[GGA-PBEsol] zinc-blende boron monophosphide, -1% equibiaxial strain in (110): wavenumber of the lowest-lying optical phonon at the Brillouin zone centre (negative if imaginary) = 819.4 cm-1, average κ_L at 300 K = 553.5 W m⁻¹ K⁻¹, direction-averaged lattice contribution to the thermal conductivity at 300 K with every element isotopically pure = 624.5 W m⁻¹ K⁻¹ [experiment: unstrained BP (F-43m): thermal conductivity = 490 W/(m K)]
[r2SCAN+rVV10] film of orthorhombic Ca₂Sn(001) on cubic SrO(100): ideal work of separation = 0.628 J/m^2, closest atomic contact across the interface = 2.36 Å, interfacial dipole shift = 2.18 eV
[r2SCAN's bands fitted to HSE06's (with spin-orbit coupling)] AgHg₂AlTe₄ in I4̄, temperature: 300, bands: hse06, carriers: electrons, doping: 19: HSE06+SOC band gap of the bands used = 0.63 eV
[HSE06 with spin–orbit coupling] Mg₂Al₂Te₂S₃ in P3̄m1, free holes: Seebeck coefficient S at T = 600 K and doping concentration 1e+18 cm⁻³ = 497 uV/K, Seebeck coefficient S at T = 600 K and doping concentration 1e+19 cm⁻³ = 301 uV/K, Seebeck coefficient S at T = 600 K and doping concentration 1e+20 cm⁻³ = 128 uV/K, Seebeck coefficient S at T = 600 K and doping concentration 1e+21 cm⁻³ = 34 uV/K
[r²SCAN] PdCu on SiGe(110): specific interfacial energy = -0.80 J/m^2
[GW (G₀W₀@HSE06)] Cu2CdGeTe4 in I-42m: calculated electronic band gap = 0.60 eV
[r²SCAN] Sc₅Sn₃/AlGaN₂(0001) Schottky junction: specific interfacial energy = 0.57 J/m^2
[r²SCAN] Fe₆CoPt in R3̄m: shortest Fe–Co distance = 2.43 Å, nearest-neighbour spacing d(Fe–Fe) = 2.43 Å, shortest Fe–Pt distance = 2.54 Å
[r²SCAN] Y₄Si₃(110) surface in I4̄3d, Si termination above YSi and, on the other side, YSi termination above 2 Y: mean surface excess energy per unit area = 1.49 J/m^2, azimuthally averaged mean surface stress (tensile > 0) = 0.3 N/m
[r²SCAN] Sr₂Ti₃O₈ in C2/m, O 1s core level, reference: IrO2, in space group 136: binding energy with respect to the top of the valence band = 527.55 eV, core-level shift (CLS) = -2.45 eV, initial-state contribution to the core-level shift = -3.74 eV, screening contribution to ΔE_B = 1.29 eV
[r2SCAN with spin–orbit coupling] BaCN2 in P3121: spin-splitting energy ΔE (VB) = 10 meV, SOC-induced conduction-band spin splitting = 0.00 meV
[r²SCAN] Zr₂NbSn in P4/mmm: plasma frequency ω_p = 3.78 eV, root-mean-square Fermi velocity = 4.18 ×10⁵ m/s, electrical resistivity times electron MFP = 15.1 ×10⁻¹⁶ Ω m², lowest free-carrier plasma energy = 3.43 eV, max. plasma freq. = 3.94 eV, ρλ along the most favorable axis = 14.3 ×10⁻¹⁶ Ω m²
[r2SCAN+rVV10] non-crystalline Si₀.₈Y₀.₁₄Mg₀.₀₆O₀.₇₄₈N₀.₇₄₈ (remark: a learned potential made the glass): ⟨Z*⟩ of Mg = 2.09 e, ⟨Z*⟩ of N = -2.29 e, ⟨Z*⟩ of O = -1.98 e, ⟨Z*⟩ of Si = 3.20 e, ⟨Z*⟩ of Y = 3.66 e
[r2SCAN with HSE06 band edges] wurtzite-derived magnesium germanium nitride, interstitial N (Nᵢ): triple donor level (+3/+2) below E_c = 4.10 eV, double donor level (+2/+1) above E_v = 0.94 eV, double donor level (+2/+1) below E_c = 3.20 eV, donor level (+1/0) above E_v = 1.53 eV, donor level (+1/0) below E_c = 2.61 eV
[r²SCAN] scheelite-type lithium yttrium double molybdate(112) surface in I4̄: specific surface energy = 0.58 J/m^2
[GGA-PBEsol] ZnGa2GeN4 in Pmm2, on the lattice of ZnGa2SnN4 (remark: doubtful: the gap is so narrow that the bands may be crossed or inverted): calculated electronic band gap = 0.10 eV [experiment: unstrained ZnGa2GeN4 (alloy, P63mc): band gap = 3.02 eV]
[r2SCAN with HSE06 band edges] monoclinic HfO2 in P21/c, interstitial Au, in the growth that favours it most (remark: further charges may be stable): E_f(q = +2, E_F = E_VBM) = 0.96 eV, E_f(q = +1, E_F = E_VBM) = 3.02 eV, E_f(q = 0, E_F = E_VBM) = 6.87 eV, E_f(q = -1, E_F = E_VBM) = 10.33 eV
[r2SCAN with spin–orbit coupling] C7H5Cl3O in P21/c: spin-splitting energy ΔE (VB) = 0.00 meV, valence-band linear Rashba/Dresselhaus spin-splitting coefficient = 0.00 eV Å, SOC-induced conduction-band spin splitting = 0.00 meV, SOC-induced spin-splitting parameter α (conduction band) = 0.00 eV Å
[HSE06, as a correction to r2SCAN+rVV10] aluminium nitride (AlN) in Fm3̄m, (100)-oriented surface: surface HSE06-calculated ionization energy (IE) = 5.21 eV, EA (HSE06, most stable surface) = -1.24 eV [experiment: AlN (P63mc): surface ionisation energy = 9.5 eV (air-exposed epitaxial film, unchanged after sputter and anneal, synchrotron ARUPS); AlN (phase not stated): surface electron affinity = 1.9 eV (clean surface, approximate)]
[r²SCAN] Sc₂RhSi₂ in P4/mbm: density of states at the Fermi level = 0.57 per eV per atom
[r²SCAN] Ti₄Ir₅Cu in P4/mmm: density of states at the Fermi level = 0.69 per eV per atom
[r2SCAN+rVV10] elemental tin (Sn) in P4₃2₁2: mass density = 6.51 g/cc, energy above the convex hull of competing phases = 60 meV/atom, E_coh per atom = 3.41 eV/atom [experiment: Sn (I41/amd): cohesive energy = 301.7 kJ/mol; Sn (β (white, tetragonal), I41/amd): density = 7.298 g/cm³]
[r2SCAN+rVV10 with HSE06 band edges] C₆H₆NNaO₃S in P2₁/c, H vacancy (V_H), Wyckoff 4e, x = 0.14, y = 0.08, z = 0.8, equilibrated with the competing phases the compound would decompose into (remark: further charges may be stable): E_f(q = 0, E_F = E_VBM) = 0.99 eV, E_f(q = -1, E_F = E_VBM) = 3.73 eV
[r²SCAN] LiZrPtTl in F4̄3m: energy above the ground-state hull = 78 meV/atom, E_coh per atom = 4.41 eV/atom, mass density = 11.75 g/cc, ΔE_f with SOC = -0.666 eV/atom
[r²SCAN] Ag3ZnO2 in P21/m: atomic volume = 14.7 Å³/atom
[RPA+ on r2SCAN's orbitals] zinc-blende indium monophosphide, Ga hopping between interstitial positions, charge state +1: activation energy for 3D migration = 1.04 eV
[r²SCAN] NbMnFeAl in F4̄3m: formation energy = -0.20 eV/atom
[r2SCAN+U] Mg₂VWO₆ in P2₁/c: size of the spin moment per vanadium atom with spin-orbit interaction included = 1.53 Bohr magnetons, size of the spin moment per tungsten atom with spin-orbit interaction included = 0.42 Bohr magnetons
[r2SCAN+rVV10] Ba2CeCu2Te5 in C2/m: elastic constant C46 = 4.4 GPa
[PET-MAD-S 1.6 (machine-learned potential)] AuAg in R3̄m: formation energy = -0.04 eV/atom [experiment: Ag0.5Au0.5 (alloy, Fm-3m): formation enthalpy = -0.95 kcal/mol (solid solution)]
[HSE] Al2SiO4(OH)2 in Pnma: calculated minimum direct energy gap = 7.50 eV
[r2SCAN+rVV10] CsScS2 in R-3m: formation energy = -2.08 eV/atom